DFT results

Calculations on NbO₂Br (space group Ama2, No. 40) with DFT-HSE06 yield a calculated direct gap Eg^dir of 2.69 eV.
With WC, we obtain for a L10 NiCu(110) slab (7.0 Å film) a calculated band-gap energy of 0.00 eV.
Calculations on KGeCl₃ (space group P2₁/m, No. 11) with DFT-HSE06 yield a calculated band-gap energy of 4.49 eV.
Calculations on ScBa2TaO6 (space group Amm2) with TPSS (remark: doubtful) yield a harmonic mean of the directional hole effective masses of 1.627 m_0.
With linear response in PBEsol, we obtain for NbBe2 (space group Fd-3m) an electron-phonon coupling parameter λel-ph of 0.33.
With DFT (LDA), we obtain for D022 TiAl₃ (space group I4/mmm, No. 139) a lowest optical phonon frequency at Γ (imaginary shown as negative) of 202.8 cm⁻¹.
With DFT-r2SCAN, we obtain for vanadium iron germanide (VFeGe) (space group F4̄3m, No. 216) a ΔEf of -0.12 eV per atom.
With DFT-PBE, we obtain for aluminum hydride (AlH₃) (space group R3̄c, No. 167) (at 4.5 GPa) an atomic volume of 7.7 Å^3/atom. Measurements on AlH3 (Pnnm) at ambient pressure find a volume of 9.52 Å³/atom (293 K, diffraction).
With PBE+D3(BJ), we obtain for ordered SrTe₀.₅Se₀.₅ (space group P4/mmm, No. 123) a mixing enthalpy with respect to Fm3̄m SrSe and Fm3̄m SrTe of 27.75 meV per atom.
With r²SCAN+U, we obtain for Co3Al3Cr2O12 (space group P21) a crystal density of 4.83 g/cc and a formation energy with respect to competing phases of 93 meV per atom.
Calculations on vanadium oxide (V₂O₅) (space group P4/n, No. 85) with r²SCAN+rVV10 yield a dn_avg/dP of 31.73 10⁻³ per GPa, a max. stress optical coefficient (SOC) of 16.85 per TPa, a maximum acousto-optic figure of merit M2 for longitudinal waves of 56.8 10⁻¹⁵ s³/kg and a maximum n⁷p²/(ρv) for Brillouin scattering of 1689.4 10⁻⁹ m² s/kg.
Calculations on BaSrOI₂ (space group Ima2, No. 46) with r²SCAN+rVV10 yield a calculated band-gap energy of 3.35 eV.